## Ba2Zn2BiSbF2 [P4mm]
MS0 results
average volume per atom: 24.6 Å^3/atom

## Cs2Ag2ZrSe4 [P1]
r²SCAN results
average volume per atom: 33.6 Å^3/atom

## K3Na3PbI8 [R-3m]
r2SCAN+rVV10 results
average volume per atom: 39.7 Å^3/atom

## Sr3S2Te [P-3m1]
PBEsol results
average volume per atom: 29.5 Å^3/atom

## In6SnBi4 [P-6m2]
r2SCAN+rVV10 results
average volume per atom: 29.3 Å^3/atom

## TaNbCo4 [P-3m1], P-3m1 site ordering, fraction of unlike pairs = 38%
PBEsol results
average volume per atom: 12.2 Å^3/atom

## C26H20N2O4S4 [C2/c]
r2SCAN+D3(BJ) results
average volume per atom: 10.7 Å^3/atom
experiment: volume 11.32 Å³/atom (293 K, diffraction)

## Al3Ga2NP4 [Imm2]
PET-MAD-S 1.6 (machine-learned potential) results
average volume per atom: 18.1 Å^3/atom

## Ir2NiO6 [P4_2/mnm]
PBEsol results
average volume per atom: 10.1 Å^3/atom

## MnF6 [P-1]
r2SCAN+U+rVV10 results
average volume per atom: 11.9 Å^3/atom

## In2AlGa2P4As [Cm], -2.4% uniaxial strain along [100]
r²SCAN results
average volume per atom: 22.5 Å^3/atom

## BaAl4 [I4/mmm], (001) biaxial strain, ε = +0.75%
SCAN results
average volume per atom: 23.7 Å^3/atom

## HfZrCr4 [P-3m1]
r²SCAN results
average volume per atom: 14.8 Å^3/atom

## Ra2ThTiO6 [Fm-3m]
r²SCAN results
average volume per atom: 15.9 Å^3/atom

## Ba2Sr2ZnAu [P-4m2]
vdW-DF3-opt1 results
average volume per atom: 38.8 Å^3/atom

## LuIrAl [P-62m]
N12 results
average volume per atom: 18.0 Å^3/atom

## ZnCu2Ag [P4/mmm]
r²SCAN results
average volume per atom: 13.5 Å^3/atom

## Sc2Rh4Zn2B [I4/mmm]
HISS results
average volume per atom: 14.1 Å^3/atom

## PbBi2Se4 [R-3m]
r2SCAN+rVV10 results
average volume per atom: 29.0 Å^3/atom

## KCeCuTe3 [Cmcm]
r2SCAN+rVV10 results
average volume per atom: 31.7 Å^3/atom

## ScCu4ZnAl2 [P4/mmm]
r²SCAN results
average volume per atom: 13.8 Å^3/atom

## Sc6PtSe2 [P-62m]
r²SCAN results
average volume per atom: 20.2 Å^3/atom

## Cu2ZnHfSe3Te [Cm]
PBEsol results
average volume per atom: 22.1 Å^3/atom

## CaNiPb [P4/nmm]
HSE06 results
average volume per atom: 23.7 Å^3/atom

## Ge5Si3C2 [R3m]
HSE03 results
average volume per atom: 17.5 Å^3/atom

## CuPdP2O7 [C2]
r²SCAN results
average volume per atom: 12.0 Å^3/atom

## Ba3Pb2Nb4O15 [P3m1]
PBEsol results
average volume per atom: 13.9 Å^3/atom

## LaMnNi2 [R-3m]
r²SCAN results
average volume per atom: 16.4 Å^3/atom

## germanium diselenide [Fdd2]
PBEsol results
average volume per atom: 28.7 Å^3/atom

## FrRuCl6 [R-3m]
r2SCAN+rVV10 results
average volume per atom: 29.8 Å^3/atom

## LuMgTiH7 [P-1]
r2SCAN+rVV10 results
average volume per atom: 8.2 Å^3/atom

## lithium hexafluorotantalate [Fm-3m]
r²SCAN results
average volume per atom: 15.0 Å^3/atom